r2SCAN predicts that hexagonal Ga5 Lu3 Ni1 in P-62m, #189 has a Drude plasma energy ħΩ_p of 3.05 eV, a root mean square (RMS) electron velocity on the Fermi surface of 5.15 ×10⁵ m/s, a ρλ of 28.4 ×10⁻¹⁶ Ω m², a smallest intraband plasma frequency of 3.02 eV, a maximum Drude plasma frequency of 3.10 eV and a resistivity scaling figure of merit ρλ for the best axis of 25.5 ×10⁻¹⁶ Ω m².

r2SCAN predicts that tetragonal La1 Pd1 Pt1 Si1 in P4/nmm, #129 has a ⟨q_Bader⟩(La) of 1.64 e, a ⟨q_Bader⟩(Pd) of -0.81 e, a ⟨q_Bader⟩(Pt) of -1.38 e and a ⟨q_Bader⟩(Si) of 0.56 e.

r2SCAN predicts that Nb2V3Si4 in P21/c has an average volume of niobium atoms by Bader partitioning of 14.4 Å3, an average volume of vanadium atoms by Bader partitioning of 10.3 Å3 and an average volume of silicon atoms by Bader partitioning of 16.5 Å3.

Measurements on LaF3 (P-3c1) find a formation enthalpy of -1700 kJ/mol, or -4.404 eV/atom (298.15 K, fluorine bomb calorimetry). r2SCAN predicts that trigonal LaF3 has an enthalpy of formation of -4.51 eV/atom.

PBEsol predicts that Pd2Ni in P-1 has a unit-cell edge length a of 2.710 angstrom, a cell length b of 5.267 angstrom, a c-axis length of 6.062 angstrom, a theoretical density of 11.26 g/cm3, an average nearest-neighbor distance of 2.521 angstrom and a mean Ni–neighbor distance (11 nearest neighbors) of 2.568 angstrom.

r2SCAN gives monoclinic Ag2 Au6 Sn1 in C2/m, #12 a lightness in the CIE L*a*b* color space of 88, a CIELAB a* (+ red, − green) of 2, a colour coordinate b* of 11 and a C* value in CIELAB color space of 11.

r2SCAN gives tetragonal Bi1 Pd2 in I4/mmm, #139 an incompressibility of 123 GPa.

r2SCAN predicts that monoclinic Al3 Ca1 La1 O7 in P2_1, #4 has a Fröhlich coupling constant α for electrons of 2.78, an electron polaron binding energy Ep of 166 meV, an electron polaron effective mass of 0.96 m₀, a Fröhlich coupling constant α for holes of 10.2 and a mean LO phonon frequency ωLO of 57 meV.

r²SCAN+rVV10 gives a (001)-oriented surface of orthorhombic RbClO4 a surface ionization potential (semilocal DFT) of 7.63 eV and a surface EA (semi-local DFT) of 0.96 eV.

HSE03+SOC gives orthorhombic Mn2 Ta1 Ti4 V3 in Amm2, #38 a calculated band gap Eg of 0.00 eV.

r²SCAN+rVV10 gives orthorhombic Al1 As3 Ba3 in Cmce, #64 a second-order elastic constant C44 of 19.7 GPa, a second-order elastic constant C55 of 13.1 GPa and a second-order elastic constant C66 of 16.7 GPa.

HSE06 gives a neutral B interstitial in Ba2Pd3AgSb4 in P-4m2 (30-atom cell) a density of electronic states g(E) within roughly 0.4 eV on either side of the Fermi level of 0.304 states/eV per atom.